r2SCAN+rVV10 run on Rb3Sn4Br12 (Im-3) finished: mean Bader charge on rubidium atoms = 0.88 e, mean Bader charge on tin atoms = 1.26 e, mean Bader charge on bromine atoms = -0.64 e
r2SCAN with hybrid band edges run on a-In0.6La0.4O1.5/GaN gate stack (remark: a learned potential made the glass) finished: valence-edge offset (barrier for holes) = 1.02 eV
r2SCAN+rVV10 run on I4/mmm In(101) on Fm-3m YP(100) finished: separation work = 0.919 J m⁻², shortest nearest-neighbour distance across the interface = 2.71 Å, contact potential difference Φ(In) − Φ(YP) = -0.00433 eV
r2SCAN run on Zr3Mo (Imm2) finished: NN Zr–Mo separation = 2.75 Å
r2SCAN run on (010)-oriented KGaO2 surface (Pbca) finished: E_surf = 1.11 J m⁻²
HSE06 + spin-orbit coupling run on AgGa2AsSe2 (I-4m2), n-type conduction finished: 900 K Seebeck coefficient when doped to 1e+18 carriers per cubic centimeter = -353 μV/K, 900 K Seebeck coefficient when doped to 1e+19 carriers per cubic centimeter = -176 μV/K, 900 K Seebeck coefficient when doped to 1e+20 carriers per cubic centimeter = -74 μV/K
PET-OMat-S (machine-learned potential) run on Ru2Si3 (P63/mmc) finished: formation energy from the elements = -0.30 eV per atom
PET-OMAD-S (machine-learned potential) run on ordered Hf1.5Zr0.5Al (P-3m1) finished: GH = 57.74 GPa, polycrystalline Young's modulus (Hill) = 147.0 GPa, largest normal-mode wavenumber at the simulation cell's Brillouin-zone center = 302.7 cm^-1, mixing energy relative to Zr2Al and Hf2Al in the P63/mmc structure = 2.181 meV atom⁻¹, Poisson's ratio (Hill) = 0.273, longitudinal sound speed in the polycrystalline material = 4.377 km s⁻¹
r2SCAN run on Ta4NiAl (P4/mcc) finished: Ta 5d PDOS per atom integrated over occupied states = 4.0, centroid of the occupied Ta 5d PDOS (EF = 0) = -2.08 eV, Ni 3d PDOS per atom integrated over occupied states = 8.7, centroid of the occupied Ni 3d PDOS (EF = 0) = -2.98 eV, Al 3p PDOS per atom integrated over occupied states = 2.5, centroid of the occupied Al 3p PDOS (EF = 0) = -3.09 eV
r2SCAN + spin-orbit coupling run on Zn2SnSiAs4 (I-42m) (remark: The undoped crystal's own electrons and holes change the coefficient by 10 μV/K or more up to 10¹⁹ per cm³ at 600 K and up to 10¹⁹ at 900 K, and the second set's often at heavier doping and lower temperature too. Those values, of which some even have their sign reversed, hang on the gap, and on giving electrons and holes the same relaxation time. r2SCAN usually makes a gap too narrow. HSE06 gives these bands a gap of 0.69 eV) finished: S_undoped(300 K) with DOS scattering = -224 μV/K, S_undoped(600 K) with DOS scattering = -247 μV/K, S_undoped(900 K) with DOS scattering = -199 μV/K
PBEsol run on Ti7MnB8 (Cm) finished: average Ti-site bond length (7 nearest neighbors) = 2.341 Å
r2SCAN run on NbMoGaC (P-3m1) finished: reflection dip wavelength λ_dip = 600 nm, minimum reflectance of the dip = 44 %
PBEsol run on Pd2AgSn (P4/mmm) (remark: without LO-TO splitting) finished: highest-frequency Γ mode without LO–TO splitting = 189 cm^-1
r2SCAN run on (110)-oriented RbCa2Au4 surface (Immm) finished: vacuum work function = 2.83 eV
LAK run on karelianite (V2O3) finished: a-axis length = 5.061 Å, unit cell dimension c = 14.007 Å; vs measured: a = 4.952, c = 14.003 Å (corundum, single crystal, metallic phase)
r2SCAN run on AlThSbO6 (P312) finished: formation energy from the elements = -2.92 eV per atom
r2SCAN run on Mg2HgTe3 (P61) finished: bulk modulus B0 = 38 GPa
rev-vdW-DF2 run on α-TiCl3, nanosheet, 2 layers thick finished: cleavage energy = 0.24 J m⁻²
AM05 run on Mg2Ga (P31c), In_Ga (site 1 of 2), 1/18 substitution finished: density of electronic states g(E) within roughly 0.4 eV on either side of the Fermi level = 0.339 states/eV per atom
r2SCAN+rVV10 run on LaCmO2Br2 (P4mm) finished: electron DOS mass mde = 1.1 m₀, conduction band effective density of states Nc at 300 K = 2.9e+19 cm⁻³, E(next same-spin CB) − E(lowest CB) = 0.06 eV, hole effective mass = 8.0 m₀, hole DOS mass mdh = 18 m₀, VB effective density of states at 300 K = 1.9e+21 cm⁻³
r2SCAN+U run on SmCoB5O10 (P21/c) finished: EFG tensor eigenvalue Vzz for Co = 7.71 ×10²¹ V/m², asymmetry parameter η of the Co EFG tensor = 0.79, size of the Co NMR quadrupolar coupling CQ = 78.3 MHz, highest pure quadrupole resonance frequency of cobalt = 15.7 MHz
r2SCAN run on AcAsO3 (P21/m) finished: NN As–O separation = 1.77 Å, NN Ac–O separation = 2.64 Å
r2SCAN run on CaLuHf2N4 (R-3m) finished: bulk modulus B0 = 205 GPa
PBEsol run on Cu2ZnSnS4 (Pmc21) finished: formation energy from the elements = -0.45 eV per atom; vs measured: Cu2ZnSnS4 (I-4): formation enthalpy -467.6 kJ/mol